| formula | symmetry | case | experimental value | method | average volume per atom [Å³ per atom] |
|---|---|---|---|---|---|
| VCaC | P4/nmm, no. 129 | - | - | r2SCAN | 21 |
| TiTaNbHfC4 | P-1, no. 2 | -1.6% (100) biaxial strain | - | PET-MAD-S 1.6 (machine-learned potential) | 11 |
| InZn3Co12N3 | P4mm, no. 99 | - | - | r2SCAN | 11 |
| C18H26MgN8O10S2 | P-1, no. 2 | - | - | r²SCAN+rVV10 | 10 |
| TlOsS2O8 | C2/m, no. 12 | - | - | r2SCAN | 14 |
| Au5Rh3Ta4 | Cm, no. 8 | - | - | r²SCAN+D3(BJ)-ATM | 16 |
| TiS | P63/mmc, no. 194 | - | volume = 15.18 Å³/atom (diffraction) | PBEsol | 14 |
| CS2 | Cmce | at 6 GPa | - | LDA | 17 |
| EuCsS2 | P63/mmc, no. 194 | - | - | r²SCAN+rVV10 | 30 |
| GaIn5Rh4Ru2 | I4mm, no. 107 | +3% strain applied along the [110] axis | - | r2SCAN | 16 |
| Rh2Ni5Ta | Pbam, no. 55 | - | - | r2SCAN | 12 |
| Li9Mg3P4O16F3 | P63, no. 173 | - | - | r2SCAN | 10 |